Calculated properties

When In5Sn3 (space group Pmma) is calculated with r2SCAN, the root-mean-square Fermi speed ⟨v_F²⟩^(1/2) is 8.65 10⁵ m/s and the intermediate plasma frequency ωp normalized to the smallest ωp is 3.0. When Fe3Co (space group R-3m) is calculated with r2SCAN, the ρ is 8.18 g cm⁻³, the E_compound − E_competing phases is 7 meV/atom, the cohesive energy of the solid is 4.81 eV per atom and the D(EF) is 0.36 per eV per atom. We ran PBEsol on anti-CdI2-type CTa2 (at 9 GPa) and found that its a-axis lattice constant is 3.063 angstrom, its lattice parameter c is 4.873 angstrom, its ρ is 15.68 g cm⁻³, its mean nearest-neighbour distance is 2.160 angstrom, its shortest Ta nearest-neighbour distance is 2.160 angstrom and its longest center-to-vertex distance in the Ta coordination polyhedron is 2.160 angstrom. As measured, CTa2 (Mo2C type, P-3m1) at ambient pressure has a density of 15.05 g/cm³ (x-ray). As measured, CTa2 (P-3m1) at ambient pressure has a = 3.103, c = 4.938 Å (experimental value quoted from Bowman). When HgPPd5(001) surface (space group P4/mmm, no. 123) is calculated with RPBE, the ΔE_H (RPBE) is -0.29 eV, the ΔE_S (RPBE) is -0.75 eV and the hydrogen adsorption energy minus sulfur adsorption energy calculated with the RPBE functional is 0.46 eV. We ran a learned potential, quasi-harmonic to first order, on a structure that the potential relaxed and DFT didn't on Ge5La2Pd3 (space group Ibam, no. 72) and found that its direction-averaged linear CTE at room temperature (MLIP) is 11.9 ×10⁻⁶ K⁻¹, its average Grüneisen parameter at room temperature from a machine-learning potential is 1.95, its MLIP-predicted isochoric thermal pressure coefficient at room temperature is 4.04 MPa/K, its lattice thermal expansion coefficient (1/a)(da/dT) at room temperature with an ML potential is 7.5 ×10⁻⁶ K⁻¹, its MLIP-predicted axial thermal expansion coefficient αb at room temperature is 18.7 ×10⁻⁶ K⁻¹ and its MLIP-predicted c-axis CTE at room temperature is 9.5 ×10⁻⁶ K⁻¹. We ran r2SCAN+rVV10 on Ba5Ge2Hf5S19 (space group P21, no. 4) and found that its calculated Eg is 1.52 eV. We ran r2SCAN on CrNaO6Ti2 (space group C2/m, no. 12) and found that its cell volume per atom is 12.7 Å^3/atom. We ran r2SCAN on TiIrP (space group P63mc) and found that its formation energy per atom is -0.92 eV per atom. We ran PBEsol on ordered Ga2P0.5Sb0.5Bi (space group I-42m, no. 121) (+1.5% uniaxial strain along [001]) and found that its elastic strain energy is 0.967 meV/atom and its stress along the uniaxial loading direction (positive for tension) is 0.822 GPa. When SeZn (+1% biaxial strain in the (001) plane) is calculated with AM05, the cell volume per atom is 23.3 Å^3/atom. When unstrained SeZn (F-43m) is measured, the volume is 22.55 Å³/atom (diffraction). When Y2O2BrCl (space group R3m) is calculated with r2SCAN, the cell volume per atom is 20.7 Å^3/atom. We ran r2SCAN on BF4Li (space group C2221, no. 20) and found that its ρ is 2.01 g cm⁻³, its E_compound − E_competing phases is 11 meV/atom and its cohesive energy of the solid is 5.05 eV per atom. As measured, BF4Li (orthorhombic) has a density of 1.967 g/cm³. We ran r2SCAN+rVV10 on CaRb4Sb2 (space group R-3m, no. 166) and found that its net magnetic moment μ is 0.00 μB per atom. We ran LAK on MgO (at 4.5 GPa) and found that its calculated Eg^dir is 6.223 eV. Measurements on MgO (Fm-3m) at ambient pressure find a band gap of 7.7 eV (direct, optical). We ran r2SCAN on Ge2MnPdTh (space group I-4m2, no. 119) and found that its cell volume per atom is 18.9 Å^3/atom. When GeTeTh (space group I4/mmm, no. 139) is calculated with r2SCAN+rVV10, the net magnetic moment μ is 0.00 μB per atom.